Compound, Symmetry, expt., Theory, Result
ThAu2Al2, "P4/nmm, #129", -, DFT-r2SCAN, a-axis resistivity at 300 K 16 micro-ohm cm; c-axis resistivity at 300 K 32 micro-ohm cm
RuSn2, "I4/mcm, #140", -, PBEsol + spin-orbit coupling, a-axis resistivity at 300 K 19 micro-ohm cm; c-axis resistivity at 300 K 39 micro-ohm cm
CaPtSi3, "I4mm, #107", -, PBEsol + spin-orbit coupling, a-axis resistivity at 300 K 22 micro-ohm cm; c-axis resistivity at 300 K 27 micro-ohm cm
Ti2GaC MAX phase, "P6_3/mmc, #194", -, DFT-r2SCAN, a-axis resistivity at 300 K 11 micro-ohm cm; c-axis resistivity at 300 K 53 micro-ohm cm
Ir2ZrIn, "I4/mmm, #139", -, DFT-r2SCAN, a-axis resistivity at 300 K 40 micro-ohm cm; c-axis resistivity at 300 K 3.5 micro-ohm cm
Sn4As3, "R-3m, #166", "resistivity 34 μΩ cm (single crystal, in the basal plane, 300 K, four-probe)", PBEsol + spin-orbit coupling, a-axis resistivity at 300 K 15 micro-ohm cm; c-axis resistivity at 300 K 34 micro-ohm cm
GdNiAl4, "Cmcm, #63", -, DFT-PBEsol, a-axis resistivity at 300 K 14 micro-ohm cm; b-axis resistivity at 300 K 46 micro-ohm cm; c-axis resistivity at 300 K 21 micro-ohm cm
Hf3Te2, "I4/mmm, #139", -, DFT-r2SCAN, a-axis resistivity at 300 K 43 micro-ohm cm; c-axis resistivity at 300 K 480 micro-ohm cm